With r²SCAN with HSE06 band edges, we obtain for an aluminum-for-germanium substitution in Mg2SnGeP4 [I-4, no. 82] (remark: further charges may be stable) a unpaired electrons (charge 0) of 1 and a unpaired electrons (charge -1) of 0.00.
With PBEsol+DMFT, we obtain for HfMoO4 [I41/amd] a largest lasting moment of a d shell in the paramagnet of 1.892 μB and a largest instantaneous moment of a d shell of 2.211 μB.
With DFT (r2SCAN), we obtain for Sc2SeS [R3m, no. 160] a colour CIELAB (L*) of 71, a colour CIELAB (a*) of 6, a colour CIELAB (b*) of 29 and a colour CIELAB (C*) of 30.
Calculations on intermetallic Ba2PtNi3 [R-3m, no. 166] (-1% axial strain in the [0001] direction) with hybrid DFT (HSE06) yield a density of states within about 0.2 eV of the Fermi level of 0.127 states/eV per atom, an energy relative to the unstrained cell of 0.502 meV/atom and a uniaxial stress, positive in tension of -0.876 GPa.
With DFT (PBEsol), we obtain for beta-Al2TiO5 [Cmcm, no. 63] (+2.4% strain along [010], no Poisson relaxation) (remark: without LO-TO splitting) a top optical phonon of 839 cm⁻¹.
With DFT (r2SCAN), we obtain for hole self-trapping in Al4SiO8 [C2/m, no. 12] a trapping energy of 0.79 eV, a level above valence band of 2.13 eV, a distortion energy of 1.34 eV and a hopping barrier of 0.12 eV.
Calculations on H2Ca2O3 [P-3m1, no. 164] with HSE06+BSE yield a reflectance at 589 nm of 8.768 % and a refractive index at 589 nm of 1.841.
With DFT (r2SCAN), we obtain for intermetallic SrCaMgAl7 [P-4m2, no. 115] a lattice constant a of 4.397 Å, a lattice constant c of 22.93 Å, a density of 2.553 g/cm³, a mean distance to the nearest neighbour of 2.785 Å, a shortest distance from Ca to its first shell of neighbours of 3.345 Å and a longest distance from Ca to its first shell of neighbours of 3.661 Å.
Calculations on LuSbS3 [P2_1/m, no. 11] with hybrid DFT (HSE06) yield a theoretical least direct gap of 2.05 eV.
With SevenNet-l3i5 (machine-learned potential), we obtain for intermetallic MnRhCoAl [F-43m, no. 216] an energy of formation of -0.5 eV per atom.
Calculations on Ti6N [P-31m] with DFT (r2SCAN) yield a shear modulus of 78 GPa and a Young's modulus of 197 GPa.
With r²SCAN+rVV10, we obtain for C26H32Cl2N4NiO2 [P-1, no. 2] an elastic constant (C45) of 0.3 GPa, an elastic constant (C46) of -0.4 GPa and an elastic constant (C56) of 0.0 GPa.
Calculations on CsRb(IO3)2 [Pm, no. 6] with DFT (r2SCAN) yield a mean electron mass of 0.62 electron masses.
With hybrid DFT (HSE06), we obtain for an aluminum-for-silicon substitution in GeSi2O6 [C2/c, no. 15] (remark: further charges may be stable) a transition level above valence band (0/-1) of 1.37 eV and a transition level below conduction band (0/-1) of 5.26 eV.
With r²SCAN shifted to the HSE06 gap, we obtain for barium lanthanum oxide (Ba2La2O5) [Pnma, no. 62] an onset of direct absorption at 1 per μm of 4.72 eV, a theoretical onset above band gap of 0.80 eV, an onset of direct absorption at 10 per μm of 5.38 eV, a direct absorption at 589 nm of 0.00 per μm and an efficiency of an ideal solar cell 0.5 μm thick by direct absorption of 0.0 %.
Calculations on Ta2CTe2 [R-3m] with r²SCAN+rVV10 yield a states at the Fermi level per eV per atom of its element (Ta 5d) of 0.34, a states at the Fermi level per eV per atom of its element (C 2p) of 0.019, a states at the Fermi level per eV per atom of its element (Te 5s) of 0.005 and a states at the Fermi level per eV per atom of its element (Te 5p) of 0.15.
Calculations on a-Ga0.65In0.27Zn0.08O1.46 with r²SCAN+rVV10 (remark: a learned potential made the glass) yield a harmonic heat capacity (500 K) of 0.523 J/(g K) and a harmonic heat capacity (600 K) of 0.540 J/(g K).
Calculations on the β-(InxGa1−x)2O3 (x = 0.125)/β-(AlxGa1−x)2O3 (x = 0.125) interface (substrate: β-Ga2O3(−201)) with a dielectric-dependent hybrid + spin-orbit coupling yield an electron barrier from the first layer into the second of 0.208 eV, a theoretical first layer's gap of 4.87 eV and a theoretical second layer's gap of 5.25 eV.
With diffusion Monte Carlo on cohesion (with LDA's fixed nodes, against r²SCAN), we obtain for Ba2MgB6O12 [R-3, no. 148] a correction by diffusion Monte Carlo to the cohesive energy of -0.08 eV per atom.
With hybrid DFT (HSE06), we obtain for C4H8BF4N5 [P-1, no. 2] a theoretical band gap of 5.2 eV.
Calculations on intermetallic NbMn2Ni9 [P4/mmm, no. 123] with DFT (r2SCAN) yield a net moment of 0.9 μB per atom.
Calculations on C7H7ClO2S [P2_1/c, no. 14] with r²SCAN+rVV10 yield a distance to the next valence band of 0.00 eV.
Calculations on mobile holes (h⁺) in barium hafnium oxide (Ba2Hf3O8) [C2/m, no. 12] with r²SCAN + spin-orbit coupling yield a Seebeck coefficient at 900 K (doping 1e+18 per cm³) of 850 μV/K, a Seebeck coefficient at 900 K (doping 1e+19 per cm³) of 652 μV/K, a Seebeck coefficient at 900 K (doping 1e+20 per cm³) of 453 μV/K and a Seebeck coefficient at 900 K (doping 1e+21 per cm³) of 254 μV/K.
Calculations on cesium arsenide (Cs3As) [P6_3cm, no. 185] with BEEF-vdW yield a lattice constant a of 11.255 Å and a lattice constant c of 11.575 Å. In the lab, it shows a = 10.783, c = 11.147 Å (293 K, diffraction).